DFT results

Crystal	measured	Method	Mean linear thermal expansion coefficient at 300 K [10⁻⁶/K]	Mean Grüneisen parameter at 300 K	Heat capacity at constant pressure at 300 K [J/(mol K)]	Entropy at 298.15 K [J/(mol K)]
rock salt zirconium nitride (ZrN)	linear thermal expansion coefficient = 7.2 10⁻⁶/K (B1 (NaCl)), heat capacity = 40.44 J/(mol K) (298.15 K), standard entropy = 9.23 cal/(mol K) (298 K)	PET-OMAD-S (machine-learned potential)	6.802	1.769	39.70	38.62
dolomite (CaMgC2O6)	linear thermal expansion coefficient = 10.3 10⁻⁶/K (dolomite, 293 to 473 K), Grüneisen parameter = 1.087 (single crystal, 298 K, thermodynamic, with Hill average bulk modulus), heat capacity = 157.53 J/(mol K) (dolomite, single crystal, 298 K), standard entropy = 155.2 J/(mol K) (298.15 K, evaluated compilation)	GGA-PBEsol	8.984	1.012	157.4	157.1